Simulation summary

- NaYNiH6 [F-43m]: r²SCAN cell volume per atom 8.8 Å^3/atom
- HfZr2N [Cmc21], -4.5% biaxial strain in the (010) plane: PBEsol cell volume per atom 16.4 Å^3/atom
- CrRuTe3 (chromium ruthenium telluride) [Pm]: r2SCAN+rVV10 cell volume per atom 23.2 Å^3/atom
- intermetallic SrLa2Ir [R-3m]: r²SCAN cell volume per atom 40.6 Å^3/atom
- intermetallic Ta2Nb5V5 [P2/m]: r²SCAN cell volume per atom 16.2 Å^3/atom
- TlNiInI6 [P-1]: r2SCAN+U cell volume per atom 46.4 Å^3/atom
- LaAgTeS [R-3m]: r2SCAN+rVV10 cell volume per atom 27.7 Å^3/atom
- B2 LaMg [Pm-3m]: revPBE+D3 cell volume per atom 29.3 Å^3/atom; vs experiment: volume 31.17 Å³/atom (diffraction)
- SnSi5C6 [P3m1], -0.8% biaxial strain in the (0001) plane: PBEsol cell volume per atom 11.1 Å^3/atom
- spinel zinc chromite: r2SCAN+rVV10 cell volume per atom 10.2 Å^3/atom; vs experiment: volume 10.32 Å³/atom (298 K, diffraction)
- LaScAu2Ga2 [P-3m1]: r²SCAN cell volume per atom 21.0 Å^3/atom
- Sc3Zr6C8 [P3m1]: r²SCAN cell volume per atom 13.9 Å^3/atom
- BaSr3Te4 [P4/mmm]: rev-vdW-DF2 cell volume per atom 38.7 Å^3/atom
- intermetallic Ho6FeBi2 [P-62m]: r2SCAN+rVV10 cell volume per atom 27.0 Å^3/atom; vs experiment: volume 27.00 Å³/atom (diffraction)
- platinous sulfide (PtS) [P42/m], -1.5% biaxial strain in the (001) plane: LDA cell volume per atom 16.3 Å^3/atom; vs experiment: unstrained PtS (P42/mmc): volume 18.36 Å³/atom (diffraction)
- fluorite-type CoSi2 [Fm-3m]: r²SCAN cell volume per atom 12.5 Å^3/atom; vs experiment: volume 12.87 Å³/atom (diffraction)